Reported measurements

compound & method & unit cell volume [Å³] \\
\hline
NaCrS2 (CsCl2I type, R-3m, hexagonal axes, Z = 3) & experiment & 210.8 \\
MoO3 (Pnma, 16 atoms per cell, diffraction) & experiment & 202.9 \\
UAs (NaCl type, Fm-3m, Z = 4) & experiment & 191.7 \\
MnO2 (Pnma, 12 atoms per cell, diffraction) & experiment & 120.4 \\
LiCdBO3 (P-6, 18 atoms per cell, diffraction) & experiment & 194.9 \\
Ba5Ga5Pb (P-6m2, 11 atoms per cell, diffraction) & experiment & 342.3 \\
AgYb (high-temperature form, CsCl type, Pm-3m, Z = 1, X-ray diffraction) & experiment & 49.84 \\
HgS (cinnabar, P3121, Z = 3) & experiment & 141.7 \\
Ag2CuPS4 (Pmn21, Z = 2, single crystal, 293 K, single-crystal X-ray diffraction) & experiment & 319.9 \\
BaCr2As2 (tetragonal ThCr2Si2 type, I4/mmm, 10 atoms per cell, 300 K, X-ray diffraction) & experiment & 214.6 \\
Mn3InN (Pm-3m, Z = 1, 295 K) & experiment & 65.41 \\
C12H14Cl2N2Pd (P-1, Z = 1, 100 K, diffraction) & experiment & 325.3 \\
DyPo (NaCl type, Fm-3m, Z = 4, 298 K) & experiment & 239.9 \\
N2H14ZnC6O2I4 (P-1, 58 atoms per cell, 293 K, diffraction) & experiment & 857.1 \\
MgCr2O4 (Fd-3m, 56 atoms per cell, powder X-ray diffraction of crushed crystal) & experiment & 579.2 \\
V3Pt (A15, Pm-3n, 8 atoms per cell) & experiment & 111.8 \\
PtSn (NiAs type, P63/mmc, 4 atoms per cell, composition may deviate from nominal) & experiment & 79.05 \\
Mn2TiO4 (β, cubic spinel, Fd-3m, Z = 8) & experiment & 653.7 \\
SiO2 (α-cristobalite, P41212, Z = 4) & experiment & 171 \\
Ba2AgSi3 (Fddd, 96 atoms per cell) & experiment & 2525 \\
Cu3As (I-43d, Z = 16, diffraction) & experiment & 887.8 \\
AgGaS2 (I-42d, 16 atoms per cell, powder XRD) & experiment & 338 \\
BaCo2V2O8 (I41/acd, 104 atoms per cell) & experiment & 1303 \\
FeSe (P4/nmm, Z = 2, 293 K, diffraction) & experiment & 78.7 \\